Formula, Space group, System, Functional, Remark, Result, observed
magnesium gallium selenide (MgGa2Se4), "Pc, #7", -, r2SCAN+D3, -, crystallographic density D_x 4.54 g/cc; energy above the convex hull of competing phases -2 meV/atom, -
lithium palladium hydride (LiPdH), "P4/mmm, #123", -, r²SCAN, -, lowest principal resistivity ρ_min at 300 K (phonon scattering only) 2.75 μΩ·cm; electrical resistivity anisotropy ratio (max/min) 1.71; r2SCAN electron-phonon resistivity at 77 K in the Ziman approximation 0.37 μΩ·cm; phonon-limited (1/ρ)(dρ/dT) at T = 300 K from r2SCAN 0.537 % per K; Drude relaxation time at 300 K (r2SCAN) 28.1 fs; ħω_p (r²SCAN) 6.76 eV, -
strontium silicide (SrSi), "Cmcm, #63", -, LDA, -, DOS near E_F (about ±0.2 eV) 0.397 states/eV per atom, -
cadmium fluoride (CdF2), "P4_2/mnm, #136", temperature: 300, Boltzmann equation in PET-MAD (on a structure that the potential relaxed and DFT didn't), -, "average κ_L at 300 K (MLIP, BTE) 2.87 W m-1 K-1", "CdF2 (Fm-3m): thermal conductivity 4.4 W/(m K) (300 K, steady-state longitudinal heat flow)"
BeSiS, "Pnma, #62", -, "r2SCAN, of the electrons alone", -, optical refractive index 2.817; birefringence Δn 0.193, -
cubic TiH2, -, "(001) in-plane biaxial strain of +2%, no out-of-plane cell relaxation", AM05, -, basal-plane ρλ 11.50 10⁻¹⁶ Ω m²; c-axis resistivity–mean free path product 13.15 10⁻¹⁶ Ω m², -
PtGeS, "R3m, #160", -, r²SCAN, -, atomic volume 19.2 A^3/atom, -
In2TeSe, "Cm, #8", -, HSE06@PBE, -, calculated E_g 0.69 eV, -
AlB2-type ZrB2, "P6/mmm, #191", under an applied pressure of 10 GPa, RPBE, -, atomic volume 10.0 A^3/atom, ZrB2 (P6/mmm) at ambient pressure: volume 10.18 Å³/atom (diffraction)
4H-Ag, P63/mmc, -4.5% biaxial strain in the (0001) plane, r²SCAN, doubtful, total energy per atom referenced to zero strain 53.22 meV/atom, -
La2AuO2F3, "C2/m, #12", -, HSE06, -, calculated E_g 4.89 eV, -
intermetallic Fe2Pd3Pt3, "Pmmm, #47", -, PBE, -, maximum on-site magnetic moment 3.33 μB; magnetic polarization J 0.00 T; abs((N_↑ − N_↓)/(N_↑ + N_↓)) at E_F 0.0 %; energy by which FM order is favored over the best competing order -31 meV per magnetic atom, -
calcium bismuth antimonide (Ca4Bi3Sb), "Pm-3m, #221", "wavelength: 550, thickness: 10", r²SCAN, -, CIELAB b* 18; chroma C* 35; α_sol (flat surface) 55 %; visible light transmittance of a 10 nm thick film 70 %; photon-energy span of the hyperbolic band 0.00 eV, -
intermetallic TlIn2Bi2, "P-3m1, #164", -, anisotropic Eliashberg theory in PBEsol, -, superconducting critical temperature T_c (anisotropic Migdal–Eliashberg) 1.3 K, -
hafnium titanium zirconium oxide (HfTiZr2O8), "I-42m, #121", -, r²SCAN, -, static relative permittivity 35.9, -
ZnGa2GeN4, "P-42m, #111", -, r2SCANh, -, net magnetic moment μ 0.00 μB per atom, -
intermetallic Zr6Ru2Cu, "I4/mcm, #140", non-spin-polarized, r²SCAN, -, crystallographic density D_x 7.66 g/cc; energy of cohesion 5.93 eV per atom; density of states at the Fermi level 1.378 per eV per atom, -
Co2NiCu, I4/mmm, -, PW91, -, DOS near E_F (about ±0.2 eV) 1.124 states/eV per atom; average Fermi velocity 2.705 10⁵ m/s; spin polarization near the Fermi level -71.43 %; max. atomic spin moment m_s 1.666 μB, -
PdSbPo, P213, -, r²SCAN, -, atomic volume 25.3 A^3/atom, -
hafnium platinum silicide (HfPtSi), "F-43m, #216", -, PBE, -, net magnetic moment μ 0.00 μB per atom, -
intermetallic Tm2Cd4Zn3, "C2/m, #12", -, "a learned potential, quasi-harmonic to first order, on a structure that the potential relaxed and DFT didn't", -, "α_L (directional avg., 300 K, ML potential) 18.9 ppm/°C; MLIP-predicted mode-averaged Gruneisen parameter at T = 300 K 1.96; thermal pressure coefficient at 300 K from a machine-learning potential 3.99 MPa/K", -
PtSiS, "P2_13, #198", -, r²SCAN, -, calculated E_g 1.58 eV, -
BN, "P6_3/mmc, #194", -, LDA, -, total energy per atom referenced to the wurtzite (B4) structure 1719 meV/atom, -
lithium tin oxide (Li2SnO3), "C2/m, #12", temperature: 300, "PET-MAD, anharmonic (SCPH), static frequency at 300 K, on a structure that the potential relaxed and DFT didn't", -, static frequency of the lowest Γ-point optical phonon at 300 K from SCPH with a machine-learned potential 120 cm-1, -